First-principles data

graphite (carbon) (space group P6_3/mmc, #194), +1.2% biaxial strain in the (0001) plane by optB88-vdW -> average volume per atom 9.0 Å^3/atom [lab value: unstrained C (P63/mmc): volume 8.82 Å³/atom (diffraction)]
zinc-blende GaN (space group F-43m) by PBEsol -> average κ_L at room temperature 201.8 W m⁻¹ K⁻¹, average lattice thermal conductivity of the isotopically pure crystal at room temperature 282.0 W m⁻¹ K⁻¹ [lab value: GaN (phase not stated): thermal conductivity 2.3 W/(cm K) (single crystal, 298 K, freestanding, 200 um thick, steady-state four-probe)]
MnCr2O4 (space group Fd-3m) by r²SCAN -> volumetric mass density 4.97 g cm⁻³, cohesive energy (E_coh) 5.43 eV atom⁻¹ [lab value: density 4870 kg/m³]
FeB-type YNi by r²SCAN -> average volume per atom 20.1 Å^3/atom [lab value: volume 20.34 Å³/atom (diffraction)]
gamma-copper(I) bromide (space group F-43m, #216) by r²SCAN -> volumetric mass density 5.27 g cm⁻³, cohesive energy (E_coh) 2.94 eV atom⁻¹ [lab value: density 5.132 g/cm³ (γ, 289 K, pycnometry), cohesive energy 2.9 eV per atom]
Ag2Ba9As2S7 (space group R3m, #160) by PBE -> volumetric mass density 4.76 g cm⁻³, formation energy ΔE_cp relative to the most competing phases 10 meV atom⁻¹, cohesive energy (E_coh) 4.19 eV atom⁻¹
L12 zirconium trialuminide (space group Pm-3m, #221) by r²SCAN (remark: doubtful) -> average Fermi velocity 7.545 10⁵ m/s
RhSeCl (space group P63mc) by r²SCAN -> calculated energy band gap 1.63 eV [lab value: band gap 1.4 eV (powder, 295 K, transmission EELS onset)]
Ag (space group Fm-3m), -0.75% biaxial strain in the (001) plane by SCC-DFTB (tight binding) -> average volume per atom 19.2 Å^3/atom [lab value: unstrained Ag (Fm-3m): volume 16.87 Å³/atom (diffraction)]
HfTaBe4C4 (hafnium tantalum beryllium carbide) (space group P-3m1, #164) by r²SCAN -> calculated energy band gap 0.00 eV
RaCu2S2 (radium copper sulfide) (space group Fmmm, #69) by r²SCAN -> calculated energy band gap 1.20 eV
TlCuZrS3 (space group Cmcm), no spin by r²SCAN -> modulus of elasticity in shear 27 GPa, Young's modulus (Y) 68 GPa